Ionization potential
- helium: 2372 kJ/mol
- uranium: 598 kJ/mol
- thorium: 609 kJ/mol
- terbium: 566 kJ/mol
- rhenium: 756 kJ/mol
- Lr: 479 kJ/mol